First-principles data

| Compound | Symmetry | System | experimental value | Method | Remark | Result |
|---|---|---|---|---|---|---|
| L12 Ga3Sc | - | using the ScAl3 cell parameters | - | LDA (VWN) | doubtful | mean magnitude of the group velocity on the Fermi surface 6.327 10⁵ m/s |
| F3RhTl | Pm-3m | - | - | r²SCAN | - | maximum on-site magnetic moment 0.81 Bohr magnetons; spontaneous magnetization 0.15 T; absolute spin polarisation at the Fermi level 100 %; energy gain of the FM state over the most stable alternative spin configuration 66 meV per magnetic atom |
| C4CaCsCu | I-4m2 | - | - | r²SCAN | - | total magnetic moment per atom 0.0 μ_B/atom |
| CeGeTi | P4/nmm | - | - | GGA-PBE | - | maximum on-site magnetic moment 0.73 Bohr magnetons; spontaneous magnetization 0.12 T; absolute spin polarisation at the Fermi level 49 %; energy gain of the FM state over the most stable alternative spin configuration 16 meV per magnetic atom |
| B2RuTc4 | C2/c | - | - | r²SCAN | - | formation enthalpy -0.2 eV per atom |
| H8N2S4 | I-42d | - | NH4S2 (phase not stated): formation enthalpy -34.5 kcal/mol | r²SCAN+rVV10 | - | formation enthalpy -0.3 eV per atom |
| fluorite-type BaF2 | - | under an applied pressure of 8 GPa | BaF2 (fluorite, Fm-3m) at ambient pressure: band gap 10.59 eV (low temperature) | HSE06@PBE | - | calculated bandgap energy 9.3 eV |
| FeSbSe | P2_1/c | - | density 7.65 g/cm³ (arsenopyrite type, 298 K, X-ray density) | r²SCAN | - | crystal density 7.90 g/cm³; energy relative to competing phases 137 meV/atom; cohesive energy per atom 3.38 eV per atom |
| 3C-GaP | - | -1.5% equibiaxial strain in (001) | unstrained GaP (F-43m): Poisson's ratio 0.31 (single crystal), longitudinal speed of sound 6.32 km/s (298 K), transverse speed of sound 3.75 km/s; unstrained GaP (cubic, F-43m): Debye temperature 445 K (300 K) | GGA-PBEsol | - | isotropic Poisson ratio (VRH) 0.256; longitudinal sound speed in the polycrystalline material 6.191 km/s; isotropic aggregate VS 3.546 km/s; Debye temperature ΘD from the average sound velocity 433.7 K |
| tetragonal GeP | I4mm | - | - | r²SCAN | - | total magnetic moment per atom 0.0 μ_B/atom |
| AsBO3 | Cc | - | - | r²SCAN, of the electrons alone, at long wavelengths | - | optical index n 1.714; birefringence δ 0.196 |
| La2PdTe3 | R3m | no spin | - | GGA-PBE | - | calculated direct band gap 0.69 eV |
| Al2COTi6 | P4/mnc | - | - | r²SCAN | - | crystal density 4.35 g/cm³; cohesive energy per atom 5.57 eV per atom; electronic density of states at the Fermi level N(EF) 0.81 per eV per atom |
| AlBi2O6Sc | R3 | - | - | HSE06 | - | formation enthalpy -2.2 eV per atom |
| AgLiMg2 | Fm-3m | - | - | r²SCAN | - | V/N 18 A^3/atom |
| AsHNa4 | I4_1/a | - | - | HSE06 | - | calculated direct band gap 1.79 eV |
| BaCl6Pb2 | P-62m | - | - | r²SCAN+rVV10 | - | formation enthalpy -2.0 eV per atom |
| δ-H2Y | - | - | volume 11.71 Å³/atom (diffraction) | LDA | - | V/N 11 A^3/atom |
| Cs2O3Ti | Cmcm | - | - | HSE06 | - | calculated direct band gap 5.14 eV |
| As7Co3Na2Ni9 | P-6 | double counting: fixed, kelvin: 600 | - | PBEsol+DMFT at 600 K with a fixed double counting, paramagnetic | - | DMFT bandgap Eg in the PM phase 0.0 eV; mass renormalisation factor within DMFT 1.6; Sommerfeld constant per formula unit calculated within DMFT 42.7 mJ/(mol K²); largest PM-state long-lived site magnetic moment along one axis calculated with DMFT 0.5 Bohr magnetons; largest equal-time local moment ⟨m_z²⟩^(1/2) from dynamical mean-field theory (DMFT) 1.51 Bohr magnetons |
| rock-salt CNb | - | +1.5% [001] uniaxial strain | unstrained CNb (Fm-3m): volume 11.16 Å³/atom (diffraction) | r²SCAN | - | V/N 11 A^3/atom |
| beta-AlCo | - | - | - | LDA | - | V/N 11 A^3/atom |
| alpha-alane (AlH3) | - | -0.75% equibiaxial strain in (0001) | unstrained AlH3 (R-3c): optical gap 3.72 eV (powder, UV-vis diffuse reflectance absorption edge) | HSE06@PBE | - | calculated smallest valence-to-conduction band gap at the same k-point 3.800 eV |
| Se4TeTl2 | Cmcm | - | - | r²SCAN+rVV10 | - | crystal density 6.94 g/cm³; energy relative to competing phases 10 meV/atom; cohesive energy per atom 2.79 eV per atom |